Crystal; Space group; Functional; Result; observed
LaNi2P4; I4/mmm; DFT-r2SCAN; "E_hull 45 meV atom⁻¹; atomisation energy per atom 4.65 eV/atom; DOS at E_F 0.24 per eV per atom; Sommerfeld constant without mass enhancement 4.06 mJ/(mol K²); crystal density 5.42 g/cm^3"; -
beta-Lu2Si2O7; -; DFT-PBEsol; "directionally averaged linear coefficient of thermal expansion (CTE) at 300 K 1.332 10⁻⁶/K; average Grüneisen parameter at 300 K 0.263; constant-pressure heat capacity at 300 K 190.6 J/(mol K); absolute entropy at 298.15 K 197.9 J/(mol K)"; linear thermal expansion coefficient = 5.4 10⁻⁶/K (polycrystal, 295 to 1523 K, dilatometry up to 1250 °C)
Co2Pt2NiAl; C2/m; PBEsol+DMFT; electronic specific heat coefficient 61.98 mJ/(mol K²); -
RuCoAl2; Cmmm; PBEsol+DMFT; electronic specific heat coefficient 4.500 mJ/(mol K²); -